Simulation summary

crystal & symmetry & case & functional & remark & result & measured \\
\hline
Zr$_{3}$WSe$_{8}$ & R$\bar{3}$m, #166 & - & rVV10 & - & bulk elastic modulus 37 GPa & - \\
Li$_{6}$VO$_{5}$Cl & F$\bar{4}$3m, #216 & - & HSE06 & - & calculated smallest valence-to-conduction band separation at the same k-point 5.04 eV; calculated band gap including spin-orbit coupling 5.01 eV & - \\
CuNi$_{2}$Ag$_{3}$Al$_{2}$ & Pmm2, #25 & - & PBEsol & - & near-Fermi-level density of states (DOS, window half-width ≈ 0.4 eV) 0.426 states/eV per atom; alloy formation enthalpy from the Pmm2 parent compounds Cu$_{3}$Ag$_{3}$Al$_{2}$ and Ni$_{3}$Ag$_{3}$Al$_{2}$ -7.876 meV per atom & - \\
HfZn & Pm$\bar{3}$m, #221 & - & r2SCAN & - & elastic shear modulus 55.1 GPa; elastic modulus 144 GPa; transverse contraction ratio 0.31; D$_{calc}$ 11.5 g cm⁻³; incompressibility K 126 GPa; universal anisotropy index (5G_V/G$_{R}$ + K$_{V}$/K$_{R}$ − 6) 2.0 & - \\
zincospiroffite (Zn$_{2}$Te$_{3}$O$_{8}$) & - & Te$_{i}$ defect, in the growth that favours it most & r²SCAN with HSE06 band edges & further charges may be stable & E$_{form}$ at the VBM (q = -2) 9.68 eV & - \\
GaAlN$_{2}$ & P3m1, #156 & - & r²SCAN shifted to the HSE06 gap & - & ordinary refractive index at 589 nm 2.14; index of refraction along c at a wavelength of 589 nm 2.17 & - \\
K$_{4}$Au$_{2}$PBi & Amm2, #38 & +2% uniaxial strain along [100], other dimensions held & LMBJ & - & m$_{e}$* 0.48 m_e & - \\
lithium ditungstate & P$\bar{1}$, #2 & - & HSE06 & - & calculated E$_{g}$ 5.23 eV & optical gap 4.03 eV (powder, absorption onset in UV-Vis diffuse reflectance) \\